First-principles data

- Lu3BiO3 (C2/m), at 300 K: r2SCAN meta-GGA phonon frequency below which 50% of the heat is carried 49 cm⁻¹, phonon frequency below which 90% of the heat is carried 173 cm⁻¹
- PtTe5 (Cmmm): r2SCAN+rVV10 (ρλ)_max (worst transport axis) 724 ×10⁻¹⁶ Ω m²
- Ba3Au2Zn2As4 (P-3m1): r2SCAN+rVV10 bulk modulus K 60 GPa
- Cu2Zn3(SO4)2(OH)6·4H2O (P-1): r2SCAN meta-GGA ΔE_hull 2 meV/atom, energy of cohesion 3.84 eV per atom, density ρ 3.20 g cm⁻³
- Zr2Ir4Zn3 (C2/m): r2SCAN meta-GGA bare Drude plasma energy 3.39 eV, lowest principal unscreened plasma frequency 3.05 eV, first (lowest) plasmon energy 15.29 eV, percentage of solar radiation absorbed by an opaque slab 43 %, light transmittance τv of a 10 nm layer 21 %, hyperbolic bandwidth 0.00 eV
- low quartz (SiO2): DFT (PBEsol) (remark: without LO-TO splitting) highest phonon wavenumber at q = 0 (without LO–TO splitting) 1134 cm⁻¹; vs experimental value: highest zone-centre phonon 1157 cm⁻¹ (1.5 K, infrared reflectivity fit)
- Li2Ni3F8 (P4332), temperature: 300: r2SCAN meta-GGA proportion of heat-carrying phonon scattering due to four-phonon interactions in an r2SCAN BTE calculation at 300 K 6.6 %, mean free path above which phonons carry half of the heat at 300 K (Boltzmann transport, r²SCAN) 67.1 nm
- Mn4Ni15Sb (P4/mmm): r2SCAN meta-GGA Mn-3d N(EF) per eV per Mn atom 0.18, Ni-3d N(EF) per eV per Ni atom 0.47, Sb-5s N(EF) per eV per Sb atom 0.041, Sb-5p N(EF) per eV per Sb atom 0.25
- CaCu2SiSe4 (I-42m): r2SCAN meta-GGA non-SOC r2SCAN band gap 1.54 eV
- VCrZn4 (F-43m): r2SCAN meta-GGA plasma frequency ωp 2.54 eV, root mean square (RMS) electron velocity on the Fermi surface 2.74 ×10⁵ m/s, resistivity–mean free path product (ρλ) 24.6 ×10⁻¹⁶ Ω m², charge-current spin polarization Pj 4 %
- Li2CaSnS4 (I-42m): r2SCAN+rVV10 enthalpy of formation -1.38 eV per atom
- Pb7Si3C4 (R3m): DFT (PBEsol) enthalpy of formation 0.81 eV per atom
- Heusler HfCu2Al (Fm-3m): PET-OMat-S (machine-learned potential) volume 14.9 Å³/atom
- YScB4 (P6/mmm): r2SCAN meta-GGA bulk modulus K 180 GPa
- MoNiP (P-62m): r2SCAN meta-GGA unscreened plasma energy ħω_pl 2.7 eV, root-mean-square Fermi velocity 0.19 ×10⁶ m/s, Allen–Dynes logarithmically averaged phonon energy 23 meV, coupling-weighted RMS phonon energy 28 meV, λ⟨ω²⟩ 610 meV², λ-weighted median phonon energy 22 meV
- MgV2O2F8 (C2/m), -1% biaxial strain in the (001) plane: r2SCAN+D3(BJ) energy relative to the unstrained structure 1.076 meV/atom, direction-averaged in-plane stress σip (positive for tension) -0.879 GPa
- LaSi2TaO8 (I-4), neutral Ta-on-Si antisite (site 2 of 2), 24-atom cell: r2SCAN meta-GGA total magnetic moment per cell 1 μB, maximum atom-resolved spin moment 0.233 μB
- Ag4AuSe2 (Cc): r2SCAN meta-GGA DOS at EF with SOC 0.34 per eV per atom
- Hf5NbC6 (C2/m): r2SCAN meta-GGA DOS at EF with SOC 0.17 per eV per atom, cohesive energy Ec including the spin-orbit interaction 7.87 eV per atom
- CsZnNpTe3 (Cmcm): r2SCAN+rVV10 ΔE_hull 0.0 meV/atom, energy of cohesion 3.64 eV per atom, density ρ 6.13 g cm⁻³, ΔHf (incl. SOC) -1.082 eV per atom
- Sr2CoPd2Si (C2/m): r2SCAN meta-GGA shear modulus G 28 GPa, E 75 GPa
- a-In0.7Sn0.25Si0.05O1.65: r2SCAN with HSE06's shift (remark: a learned potential made the glass) refractive index (633 nm) 2.072
- 2H-MoSe2, temperature: 300: r2SCAN+D4 lattice thermal conductivity along the c axis at 300 K (BTE, r2SCAN) 2.24 W/m-K; vs experimental value: thermal conductivity 2.5 W/(m K) (along c, 295 K, time-domain thermoreflectance)
- HfS2 (P63/mmc), Zr substitutional on Hf (Zr_Hf), in the growth that favours it most: r2SCAN+rVV10 with HSE06 band edges charge-state 0 formation energy (EF at the VB maximum) 0.27 eV
- Ti3MoPd2 (Cmmm): r2SCAN meta-GGA bulk modulus K 175 GPa
- RuIn3 (P42/mnm): r2SCAN meta-GGA specific heat capacity at 300 K 0.217 J g⁻¹ K⁻¹
- CuInO3 (R3m): r2SCAN meta-GGA bare Drude plasma energy 1.62 eV, percentage of solar radiation absorbed by an opaque slab 69 %, light transmittance τv of a 10 nm layer 63 %, hyperbolic bandwidth 0.00 eV, mean ε2 over 800–2500 nm (interband only, no Drude term) 6.3
- V2CAs MAX phase: r2SCAN meta-GGA enthalpy of formation -0.62 eV per atom
- KInO (C2/m): r2SCAN+rVV10 effective electron mass at 4° to the a direction 0.37 mₑ, me* (4° from c*) 0.45 mₑ, electron m* (∥ b) 0.61 mₑ
- zincblende InP (F-43m), Cd-Zn pair (Cd_In–Zn_In): HSE06 hybrid DFT (remark: the host may rearrange around Cd_In–Zn_In(0)) net magnetic moment of the defect with charge 0 0 μB
- columbite-type CdV2O6: r2SCAN meta-GGA non-SOC r2SCAN band gap 2.62 eV
- Sc2CoIn (P4/mmm): r2SCAN meta-GGA enthalpy of formation -0.47 eV per atom